DFT results

DFT-PBEsol gives Al₃S₂ (space group R32, #155) a calculated band gap Eg of 0.0 eV.
DFT-r2SCAN predicts that Ba₂RhTaSe₆ (space group P-3m1, #164) has a calculated band gap Eg of 0.6 eV.
DFT-HSE06 gives Ca2Mn4As3P (space group P4mm) a calculated band gap Eg of 0.6 eV.
DFT-HSE06 gives AgBiS₂ (silver bismuth sulfide) (space group C2/c, #15) a calculated band gap Eg of 1.4 eV. As measured, AgBiS2 (alloy, Fm-3m) has a band gap of 0.98 eV (295 K, UV-Vis-NIR absorption).
DFT-r2SCAN predicts that Lu₅IrPb₄ (space group P4/mcc, #124) has a calculated band gap Eg of 0.0 eV.
DFT-r2SCAN predicts that MnFe2SnS6 (space group P-3m1) has a calculated band gap Eg of 0.1 eV.
DFT-HSE06 predicts that Sm₄Fe₃GeO₁₂ (space group P-1, #2) (remark: 4f levels left out) has a calculated band gap Eg of 1.9 eV.
DFT-HSE06 gives AgNO₃ (silver nitrate) (space group P2₁/m, #11) a calculated band gap Eg of 3.7 eV.
DFT-PBEsol predicts that RuIrNiAl₃ (space group P4mm, #99) has a calculated band gap Eg of 0.0 eV.
DFT-HSE06 gives Tl₄(BO₃)Cl (space group Amm2, #38) a calculated band gap Eg of 2.2 eV.
r2SCAN+U gives NaNiInF₆ (space group P-31c, #163) a calculated band gap Eg of 4.6 eV.
DFT-HSE06 predicts that RbNF₆ (space group R-3, #148) has a calculated band gap Eg of 4.6 eV.